[HSE06+D3(BJ)] SnBr2I2 [C2/c] (remark: without LO-TO splitting): highest zone-center phonon frequency = 270 cm-1
[r²SCAN+U] Na3Mg2FeO6 [C2/m]: mean spins with what they induce (Fe) = 3 μB
[r²SCAN+rVV10] Sr4OBr6 [P63mc]: rms displacement at 298 K (Sr, c) = 0.119 Å, rms displacement at 298 K (Sr, perpendicular to c) = 0.120 Å, rms displacement at 298 K (O, c) = 0.109 Å, rms displacement at 298 K (O, perpendicular to c) = 0.103 Å, rms displacement at 298 K (Br, c) = 0.134 Å, rms displacement at 298 K (Br, perpendicular to c) = 0.129 Å
[r2SCAN] WMnB4 [R-3m]: shear modulus = 188 GPa, Young's modulus = 446 GPa
[BEEF-vdW] FeMn3PtNi4 [Imm2] (remark: not the ground state): density of states within about 0.4 eV of the Fermi level = 1.117 states/eV per atom, spin polarisation near the Fermi level = 8.31 %, largest spin moment on one atom = 3.301 μB
[r²SCANh] UZr23CO23N16 [Pm]: volume = 14.3 Å³/atom
[r2SCAN] Hf6Co4Cu5Au [Amm2], uniaxial strain ε = -1.6% along [001]: volume = 15.4 Å³/atom
[r²SCAN+rVV10] HfNbS4 [C2/m]: electrons per atom (filled shells, Hf 5d) = 2.7, electrons per atom (filled shells, Nb 4d) = 3.9, electrons per atom (filled shells, S 3p) = 4.5, band centre from the Fermi level (filled shells, S 3p) = -3.64 eV
[r²SCAN+rVV10] a-Si23.8B10.4Ba4.2O49.9N11.7 (remark: a learned potential made the glass): harmonic heat capacity (500 K) = 0.829 J/(g K), harmonic heat capacity (600 K) = 0.886 J/(g K)
[r²SCAN+rVV10] Ag4TiTe4 [I-42m]: calculated band gap = 1.12 eV
[r2SCAN] Zr3Co2RhGa3 [P-62m]: log moment slope with log volume = 2.95, hydrostatic bulk modulus = 147 GPa
[r2SCAN] SrRh2Zn2 [I4/mmm]: formation energy = -0.35 eV/atom
[r2SCAN] Y5Ge3C [P63/mcm] (remark: has imaginary modes): most imaginary phonon frequency = -22 cm-1, highest phonon frequency = 565 cm-1
[r2SCAN] YAu4Al3 [P4/mmm]: nearest neighbours (Al–Al) = 2.52 Å, nearest neighbours (Au–Al) = 2.54 Å, nearest neighbours (Y–Al) = 3.34 Å
[r²SCAN with the gap of HSE06, with independent particles] Tl2PbZrSe4 [C2/c]: film's extinction coefficient k at 532 nm = 0.16, film's refractive index n at 532 nm = 4.15
[SevenNet-0 (machine-learned potential)] Pt6InAl [P4/mmm] (remark: without LO-TO splitting): highest zone-center phonon frequency = 191 cm-1
[r2SCAN] TiTaPd4 [P4/mmm]: bulk modulus = 201 GPa
[BEEF-vdW] Pt2Cu [I4/mmm]: lowest optical phonon at the zone centre (negative if imaginary) = 88.72 cm⁻¹
[r2SCAN] NbRh2Al [Fm-3m]: density = 9.066 g/cm³, mean distance to the nearest neighbour = 2.686 Å, lattice constant a = 6.203 Å, mean distance from the Rh site to its 8 nearest neighbours = 2.686 Å
[r²SCAN with spin–orbit coupling] BaZnSi [P63/mmc], positive charge carriers (holes) (remark: The undoped crystal's own electrons and holes change the coefficient by 10 μV/K or more up to 10²¹ per cm³ at 300 K, up to 10²¹ at 600 K and up to 10²¹ at 900 K, and the second set's often at heavier doping and lower temperature too. Those values, of which some even have their sign reversed, hang on the overlap, and on giving electrons and holes the same relaxation time. r2SCAN can close a real gap. HSE06 gives these bands no gap): highest power factor over relaxation time (600 K) = 1.1 ×10¹⁰ W/(m K² s), highest power factor over relaxation time (900 K) = 3.9 ×10¹⁰ W/(m K² s)
[HSE06] RbSb2Se4 [P-1]: calculated least direct gap = 1.99 eV, calculated band gap with spin-orbit coupling = 1.57 eV, calculated least direct gap with spin-orbit coupling = 1.95 eV
[HSE06+D3] C12H8O2S [C2/c], at 0.5 GPa: lattice constant a = 9.826 Å, lattice constant b = 13.66 Å, lattice constant c = 6.894 Å, density = 1.552 g/cm³, mean distance to the nearest neighbour = 1.180 Å, shortest distance from O to its first shell of neighbours = 1.434 Å; vs measured: C12H8O2S (C2/c): a = 10.043, b = 13.844, c = 7.024 Å (single crystal, 173 K, single-crystal X-ray diffraction, on the paper's own axes)
[r²SCAN+rVV10] Cu2UBr6 [C2/c]: formation energy = -1.05 eV/atom
[r²SCAN+rVV10, for one domain at 0 K] defect chalcopyrite MnGa2Se4: size of the longitudinal piezoelectric coefficient d along c = 0.0 pC/N
[r2SCAN] YScNiRh [F-43m]: states at the Fermi level per eV per atom of its element (Y 4d) = 0.43, states at the Fermi level per eV per atom of its element (Sc 3d) = 0.42, states at the Fermi level per eV per atom of its element (Ni 3d) = 0.49, states at the Fermi level per eV per atom of its element (Rh 4d) = 0.43
[r2SCAN] AgGeO(AsO4) [C2/c]: elastic constant (C44) = 15.8 GPa, elastic constant (C55) = 84.7 GPa, elastic constant (C66) = 40.9 GPa, elastic constant (C15) = 23.3 GPa, elastic constant (C25) = 5.4 GPa, elastic constant (C35) = -20.4 GPa
[r2SCAN] Ba2CaCu2HgO6 [P4/mmm], at 300 K: frequency below which heat is carried in 100 nm grains (50%) = 113 cm-1, frequency below which heat is carried in 100 nm grains (90%) = 337 cm-1
[HISS+SOC] AlInGa2As3Sb [Amm2], under biaxial strain of +3% in the (001) plane: calculated smallest direct gap = 0.511 eV, energy relative to the unstrained cell = 15.49 meV/atom, mean in-plane stress, positive in tension = 3.174 GPa
[PBEsol] K4BeBi2 [R-3m]: elastic constant C44 = 2.29 GPa, highest zone-centre vibration of the computed cell = 659.4 cm⁻¹, Poisson's ratio (Hill average) = 0.335, longitudinal speed of sound in a polycrystal = 2.397 km/s, transverse speed of sound in a polycrystal = 1.195 km/s, elastic Debye temperature = 115.5 K
[r2SCAN] Hf2TiRu [P4/mmm] (remark: metallic, and in good metals electrons carry most of the heat): bulk over shear modulus = 2.06, longitudinal sound speed = 4.47 km/s, transverse sound speed = 2.42 km/s, mean sound speed = 2.70 km/s, Debye temperature = 305 K, minimum lattice thermal conductivity = 0.74 W/(m K)
[HSE06] F-43m BeSe(110) on I-42d CuAlS2(110), fit 2 (remark: this method missed its lab check): valence offset (film less substrate) = -0.24 eV, conduction offset (film less substrate) = -0.04 eV
[r²SCAN+rVV10 with HSE06 band edges] P63/mmc erbium(10-11)/Ibam Ba2ZnAs2(010) (remark: this method failed a lab check: a barrier's change between two metals on one substrate; 4f levels left out): electron barrier = 0.132 eV, hole barrier = 0.985 eV